{"formula": "PbSnSSe", "sg": "R3m", "xc": "DFT (PBEsol)", "lowest optical phonon frequency at Γ (imaginary shown as negative) [cm⁻¹]": 43.11, "coefficient of linear expansion at 300 K averaged over the three principal axes [ppm/°C]": 20.27, "thermodynamic Grüneisen parameter γth at 300 K": 2.239, "isobaric heat capacity at 300 K [J/(mol K)]": 101.44, "entropy at 298.15 K [J/(mol K)]": 183.96}
{"formula": "rock-salt SrTe", "sg": "#225", "xc": "DFT (PBEsol)", "coefficient of linear expansion at 300 K averaged over the three principal axes [ppm/°C]": 15.29, "thermodynamic Grüneisen parameter γth at 300 K": 1.458, "isobaric heat capacity at 300 K [J/(mol K)]": 49.92, "entropy at 298.15 K [J/(mol K)]": 91.74}
{"formula": "YAu2Si2", "sg": "#139", "xc": "PBEsol, harmonic", "ratio of upper to lower edge frequency of the lowest phonon band gap (PBEsol, 1 if no gap)": 1.65, "phonon zero-point energy (ZPE) with the PBEsol functional [meV atom⁻¹]": 32.0, "phonon entropy at 298 K calculated with the PBEsol functional [J/(mol K)]": 185.0}
{"formula": "Ir3Pd", "sg": "#221", "xc": "PET-OMAD-S (machine-learned potential)", "coefficient of linear expansion at 300 K averaged over the three principal axes [ppm/°C]": 9.233, "thermodynamic Grüneisen parameter γth at 300 K": 3.240, "isobaric heat capacity at 300 K [J/(mol K)]": 98.24, "entropy at 298.15 K [J/(mol K)]": 143.08}
{"formula": "LiBeN", "sg": "#198", "xc": "PET-MAD, harmonic (on a structure that the potential relaxed and DFT didn't)", "first phononic band gap edge ratio from a machine-learned interatomic potential (upper/lower, 1 when there is no gap)": 1.04, "zero-point vibrational energy (ZPVE) from a machine-learning interatomic potential [meV atom⁻¹]": 102.1, "vibrational contribution to the entropy at T = 298 K (ML potential) [J/(mol K)]": 27.3, "constant-volume heat capacity CV at 298 K (MLIP, harmonic approximation) [J/(mol K)]": 43.5}
{"formula": "TaRuSb", "sg": "F-43m", "xc": "PBEsol, quasi-harmonic to first order, at constant pressure", "heat capacity at constant pressure at 300 K by PBEsol [J/(mol K)]": 71.1}
{"formula": "YRu2Si2", "sg": "#139", "xc": "PBEsol, harmonic, at constant volume", "harmonic lattice specific heat at 298 K computed with the PBEsol functional [J/(mol K)]": 109.5}
{"formula": "NaCu3Se2", "sg": "#164", "case": "element: Cu", "xc": "PET-OMAD, harmonic (on a structure that the potential relaxed and DFT didn't)", "first phononic band gap edge ratio from a machine-learned interatomic potential (upper/lower, 1 when there is no gap)": 1.15, "zero-point vibrational energy (ZPVE) from a machine-learning interatomic potential [meV atom⁻¹]": 24.7, "vibrational contribution to the entropy at T = 298 K (ML potential) [J/(mol K)]": 252.6, "constant-volume heat capacity CV at 298 K (MLIP, harmonic approximation) [J/(mol K)]": 142.8, "copper phonon band centre from a machine-learned interatomic potential [cm⁻¹]": 142, "MLIP-predicted per-axis RMS thermal displacement of Cu atoms at 298 K [Å]": 0.158}
{"formula": "NiRu", "sg": "#123", "xc": "PET-OMAD-S (machine-learned potential)", "lowest optical phonon frequency at Γ (imaginary shown as negative) [cm⁻¹]": 196.6, "coefficient of linear expansion at 300 K averaged over the three principal axes [ppm/°C]": 9.004, "thermodynamic Grüneisen parameter γth at 300 K": 2.272, "isobaric heat capacity at 300 K [J/(mol K)]": 47.32, "entropy at 298.15 K [J/(mol K)]": 58.12}
{"formula": "B2 ScRu", "xc": "DFT (PBEsol)", "coefficient of linear expansion at 300 K averaged over the three principal axes [ppm/°C]": 8.952, "thermodynamic Grüneisen parameter γth at 300 K": 1.684, "isobaric heat capacity at 300 K [J/(mol K)]": 48.52, "entropy at 298.15 K [J/(mol K)]": 63.18}
{"formula": "TlCaF3", "sg": "#148", "xc": "a learned potential, harmonic, at constant volume, on a structure that the potential relaxed and DFT didn't", "constant-volume heat capacity CV at 298 K (MLIP, harmonic approximation) [J/(mol K)]": 113.5}
{"formula": "TbPd2SiP", "sg": "I4mm", "xc": "a learned potential, quasi-harmonic to first order, at constant pressure, on a structure that the potential relaxed and DFT didn't", "Cp at 300 K (MLIP) [J/(mol K)]": 117.5}
{"formula": "GaAlN2", "sg": "#123", "xc": "PET-OMAD-S (machine-learned potential)", "entropy at 298.15 K [J/(mol K)]": 60.04}
{"formula": "hcp Mg", "sg": "P63/mmc", "xc": "DFT (PBEsol)", "coefficient of linear expansion at 300 K averaged over the three principal axes [ppm/°C]": 23.04, "thermodynamic Grüneisen parameter γth at 300 K": 1.496, "isobaric heat capacity at 300 K [J/(mol K)]": 24.50, "entropy at 298.15 K [J/(mol K)]": 31.55, "lab value": "linear thermal expansion coefficient 26 10⁻⁶/K (hexagonal), Grüneisen parameter 1.46 (at normal volume (V/V0 = 1)), heat capacity 25.4 J/(mol K) (hexagonal, 273 to 373 K), standard entropy 32.7 J/(mol K) (298.15 K, evaluated compilation)"}
{"formula": "Ba2ScGaO5", "sg": "#74", "xc": "a learned potential, harmonic, on a structure that the potential relaxed and DFT didn't", "first phononic band gap edge ratio from a machine-learned interatomic potential (upper/lower, 1 when there is no gap)": 1.03, "zero-point vibrational energy (ZPVE) from a machine-learning interatomic potential [meV atom⁻¹]": 55.7, "vibrational contribution to the entropy at T = 298 K (ML potential) [J/(mol K)]": 213.3}
{"formula": "Be3HgTe4", "sg": "P-43m", "xc": "DFT (PBEsol)", "coefficient of linear expansion at 300 K averaged over the three principal axes [ppm/°C]": 7.900, "thermodynamic Grüneisen parameter γth at 300 K": 0.897, "isobaric heat capacity at 300 K [J/(mol K)]": 176.96, "entropy at 298.15 K [J/(mol K)]": 264.08}
{"formula": "NaAuF4", "sg": "#127", "case": "element: Na", "xc": "PBEsol, harmonic", "ratio of upper to lower edge frequency of the lowest phonon band gap (PBEsol, 1 if no gap)": 1.89, "phonon zero-point energy (ZPE) with the PBEsol functional [meV atom⁻¹]": 45.4, "phonon entropy at 298 K calculated with the PBEsol functional [J/(mol K)]": 180.6, "average Na vibrational frequency (PBEsol) [cm⁻¹]": 134, "PBEsol ⟨F⟩ of Na [N/m]": 26, "single-axis r.m.s. vibration amplitude of sodium at 0 K calculated with the PBEsol functional [Å]": 0.0766}
{"formula": "α-Ta2C", "sg": "#164", "xc": "PET-OMAD-S (machine-learned potential)", "lowest optical phonon frequency at Γ (imaginary shown as negative) [cm⁻¹]": 117.7, "coefficient of linear expansion at 300 K averaged over the three principal axes [ppm/°C]": 5.275, "linear thermal expansion coefficient perpendicular to the c axis at 300 K [ppm/°C]": 5.707, "αc at 300 K [ppm/°C]": 4.411, "thermodynamic Grüneisen parameter γth at 300 K": 1.524, "isobaric heat capacity at 300 K [J/(mol K)]": 59.61, "lab value": "linear thermal expansion coefficient 7.8 10⁻⁶/K, heat capacity 14.6 cal/(mol K)"}
{"formula": "AlB2-type ScB2", "case": "5 GPa", "xc": "PET-OMAD-S (machine-learned potential)", "lowest optical phonon frequency at Γ (imaginary shown as negative) [cm⁻¹]": 428.9, "coefficient of linear expansion at 300 K averaged over the three principal axes [ppm/°C]": 6.167, "linear thermal expansion coefficient perpendicular to the c axis at 300 K [ppm/°C]": 3.178, "αc at 300 K [ppm/°C]": 12.15, "thermodynamic Grüneisen parameter γth at 300 K": 1.246, "isobaric heat capacity at 300 K [J/(mol K)]": 48.39, "lab value": "ScB2 (P6/mmm) at ambient pressure: linear thermal expansion coefficient 7.1 10⁻⁶/K (293 to 873 K, average over directions), linear thermal expansion coefficient 4.9 10⁻⁶/K (along c, 303 to 1373 K)"}
{"formula": "WMo", "sg": "#129", "xc": "DFT (PBEsol)", "entropy at 298.15 K [J/(mol K)]": 61.52}
{"formula": "TiTaCN", "sg": "#123", "xc": "PET-OMAD-S (machine-learned potential)", "entropy at 298.15 K [J/(mol K)]": 76.08}
{"formula": "InAl2N3", "sg": "#156", "xc": "DFT (PBEsol)", "lowest optical phonon frequency at Γ (imaginary shown as negative) [cm⁻¹]": 105.2, "coefficient of linear expansion at 300 K averaged over the three principal axes [ppm/°C]": 3.447, "linear thermal expansion coefficient perpendicular to the c axis at 300 K [ppm/°C]": 3.848, "αc at 300 K [ppm/°C]": 2.644, "thermodynamic Grüneisen parameter γth at 300 K": 0.762, "isobaric heat capacity at 300 K [J/(mol K)]": 102.48}
{"formula": "ScInN2", "sg": "#166", "xc": "DFT (PBEsol)", "isobaric heat capacity at 300 K [J/(mol K)]": 81.84, "entropy at 298.15 K [J/(mol K)]": 80.12, "static refractive index n(0) averaged over directions": 3.015, "optical anisotropy Δn (ne − no)": -0.088}
{"formula": "NaPdH2", "sg": "#123", "xc": "PBEsol, harmonic, at constant volume", "harmonic lattice specific heat at 298 K computed with the PBEsol functional [J/(mol K)]": 63.6}
{"formula": "AgAl3", "sg": "I4/mmm", "xc": "PET-OMAD-S (machine-learned potential)", "lowest optical phonon frequency at Γ (imaginary shown as negative) [cm⁻¹]": 110.8, "coefficient of linear expansion at 300 K averaged over the three principal axes [ppm/°C]": 26.16, "linear thermal expansion coefficient perpendicular to the c axis at 300 K [ppm/°C]": 31.00, "αc at 300 K [ppm/°C]": 16.49, "thermodynamic Grüneisen parameter γth at 300 K": 2.785, "isobaric heat capacity at 300 K [J/(mol K)]": 99.72}
{"formula": "CuCoO2 delafossite", "xc": "PET-OMAD, quasi-harmonic to first order, at constant pressure (on a structure that the potential relaxed and DFT didn't)", "Cp at 300 K (MLIP) [J/(mol K)]": 73.2}
{"formula": "ilmenite-type NiMnO3", "sg": "#148", "xc": "PBEsol, harmonic", "PBEsol highest phonon frequency ω_max [cm⁻¹]": 647, "PBEsol frequency of the most unstable phonon mode (negative, or 0 if no mode is unstable) [cm⁻¹]": 0, "lowest non-acoustic phonon frequency at Γ using the PBEsol functional (negative values denote imaginary modes) [cm⁻¹]": 197, "harmonic lattice specific heat at 298 K computed with the PBEsol functional [J/(mol K)]": 90.5}
{"formula": "B2 AlNi", "sg": "Pm-3m", "xc": "PET-OMAD-S (machine-learned potential)", "coefficient of linear expansion at 300 K averaged over the three principal axes [ppm/°C]": 13.90, "thermodynamic Grüneisen parameter γth at 300 K": 2.050, "isobaric heat capacity at 300 K [J/(mol K)]": 45.88, "entropy at 298.15 K [J/(mol K)]": 52.96, "lab value": "linear thermal expansion coefficient 14.8 10⁻⁶/K (mean up to 800 C), heat capacity 45.9 J/(mol K) (300 K), standard entropy 54.1 J/(mol K) (cubic, 298 K)"}
{"formula": "Ca3AsCl3", "sg": "Pm-3m", "xc": "PBEsol, harmonic, at constant volume", "harmonic lattice specific heat at 298 K computed with the PBEsol functional [J/(mol K)]": 165.9}
{"formula": "SrVHO2", "sg": "#123", "xc": "harmonic phonons (r2SCAN, with PBE+U's Born charges)", "r²SCAN-calculated S_vib at 298 K [J/(mol K)]": 90.5, "softest cell-doubling zone-boundary phonon in r2SCAN (imaginary frequencies given as negative) [cm⁻¹]": 109, "highest zone-centre mode frequency from r²SCAN, neglecting LO–TO splitting [cm⁻¹]": 1427, "r2SCAN phonon frequency averaged over all modes [cm⁻¹]": 455, "vibrational zero-point energy at the r²SCAN level [meV atom⁻¹]": 84.7, "r2SCAN most negative phonon frequency (0 if no imaginary modes) [cm⁻¹]": 0}
{"formula": "Rh2Pt", "sg": "#62", "case": "element: Pt", "xc": "PBEsol, harmonic", "ratio of upper to lower edge frequency of the lowest phonon band gap (PBEsol, 1 if no gap)": 1, "phonon zero-point energy (ZPE) with the PBEsol functional [meV atom⁻¹]": 30.0, "phonon entropy at 298 K calculated with the PBEsol functional [J/(mol K)]": 99.0, "average Pt vibrational frequency (PBEsol) [cm⁻¹]": 134, "PBEsol ⟨F⟩ of Pt [N/m]": 227, "single-axis r.m.s. vibration amplitude of platinum at 0 K calculated with the PBEsol functional [Å]": 0.0267}
{"formula": "KNbO3", "sg": "#62", "xc": "PBEsol, harmonic", "ratio of upper to lower edge frequency of the lowest phonon band gap (PBEsol, 1 if no gap)": 1.07, "phonon zero-point energy (ZPE) with the PBEsol functional [meV atom⁻¹]": 59.0, "phonon entropy at 298 K calculated with the PBEsol functional [J/(mol K)]": 106.5}